Calculated properties

crystal, space group, case, theory, remark, theoretical E_gap [eV], observed
Sr2CaTe3, #164, -, r2SCAN meta-GGA, -, 2.07, -
Sr2PoO4, #55, -, HSE06 hybrid DFT, -, 2.20, -
Mn3Fe(PO4)6, #146, -, r²SCAN+U, -, 0.00, -
MgxV1−xS (x = 0.875), #225, configurationally random alloy, HSE06 hybrid DFT, -, 2.85, -
LaSeCl, #62, -, HSE06 hybrid DFT, -, 2.09, -
GaFeTa2O8, #8, -, r2SCAN meta-GGA, doubtful: two programs disagree under PBEsol, 1.45, -
CmPS3, #14, -, r²SCAN+rVV10, -, 1.66, -
CuPt-ordered Ga2SbAs, -, "SL with (m, n) = (1, 1)", DFT (PBEsol), -, 0.00, "GaAs0.5Sb0.5 (alloy, F-43m): band gap 0.81 eV"
PrB6, #221, -, revPBE+D3, 4f levels left out, 0.00, -
CdSnO2, #25, at a pressure of 8 GPa, HSE06+D3, -, 0.79, -
Ba3PaRu2O9, #164, -, HSE06 hybrid DFT, -, 0.82, -
Sb3Se2, R-3m, on the lattice of Sb3Te2, HSE06 hybrid DFT, -, 0.00, -
LiO, #136, biaxially strained by -2% in the (001) plane, RS-DDH, -, 7.64, "unstrained LiO (P63/mmc): optical gap 3.0 eV (powder, 295 K, UV/Vis diffuse reflectance)"
Ti2Al5, #12, -, DFT (PBEsol), -, 0.00, -
Zn5Sn3VN9, #4, -, r2SCAN meta-GGA, -, 1.39, -
AlPS2TeSe, P1, 1 + 1 superlattice, QSGW, -, 2.75, -
YAgSi, P21/m, -, r2SCAN meta-GGA, -, 0.00, -
La3ScO, #221, -, HSE06 hybrid DFT, -, 0.00, -
Ca2Au2AsP, #187, -, HSE06 hybrid DFT, -, 0.00, -
LuAgSn, #189, -, r2SCAN meta-GGA, -, 0.00, -
Rb3Hg2Br7, #65, -, HSE06 hybrid DFT, -, 0.70, -
C6H8N8O8, #12, at a pressure of 3 GPa, PBEsol+D3, -, 0.98, -
Sc4Zr3O12, #2, -, r2SCAN meta-GGA, -, 4.63, -
YPd2Al, #194, at a pressure of 9 GPa, HSE12, -, 0.00, -